First-principles data

Q: What does DFT (r2SCAN) give for Co<sub>3</sub>Cu<sub>2</sub>Be<sub>2</sub>Al<sub>2</sub> (I4mm)?
A: The crystal density is 6.70 g/cc, the energy relative to the most stable decomposition products is 37 meV per atom, the atomization energy per atom is 4.36 eV/atom and the N(E<sub>F</sub>) is 0.23 per eV per atom.

Q: What does at 0 K, r²SCAN+rVV10 give for LiAgHgI<sub>4</sub> (I-4)?
A: The largest linear electro-optic coefficient at constant strain is 11.92 pm/V, the max. n³r^S is 116.0 pm/V and the best-direction ratio of clamped n³r to the dielectric constant along the field is 14.74 pm/V.

Task: estimate the r²SCAN+rVV10 result for Tl<sub>4</sub>OBr<sub>2</sub> (C2/m).
Answer: net magnetic moment μ 0.00 μB per atom

Task: estimate the DFT (r2SCAN) result for Mn<sub>2</sub>Fe<sub>2</sub>Si (P2<sub>1</sub>2<sub>1</sub>2<sub>1</sub>).
Answer: formation energy -0.14 eV/atom

Q: What does DFT (PBEsol) give for rocksalt zinc oxide (Fm-3m)?
A: The bulk modulus B is 189 GPa.
As measured, it has a bulk modulus of 191 GPa (powder, 300 K, X-ray P-V-T Birch-Murnaghan fit).

Task: estimate the GW (G0W0 from PBEsol) result for PtS (P42/mmc).
Answer: calculated minimum vertical band gap 1.329 eV
In experiments on it, the optical gap is 0.8 eV (tetragonal, B17, polycrystal).

Q: What does DFT (r2SCAN) give for LuIrZnSn (F-43m)?
A: The net magnetic moment μ is 0.00 μB per atom.

Task: estimate the DFT (r2SCAN) result for MoNi<sub>2</sub>B (Pnma).
Answer: formation energy -0.23 eV/atom

Q: What does DFT (r2SCAN) give for YP2O6F (Cmcm)?
A: The static relative permittivity is 7.3.

Task: estimate the hybrid DFT (HSE06) result for PbSi<sub>3</sub>O<sub>8</sub> (Immm).
Answer: calculated band gap 3.92 eV

Task: estimate the hybrid DFT (HSE06) result for BaSr<sub>2</sub>F<sub>6</sub> (P-3m1).
Answer: formation energy -4.05 eV/atom

Q: What does PET-OMAD-S+D3(BJ) (machine-learned potential) give for a sheet of MoSe2 (two layers, turned 180°, Se over Mo)?
A: The interlayer binding energy of the bilayer is 0.842 J m-2.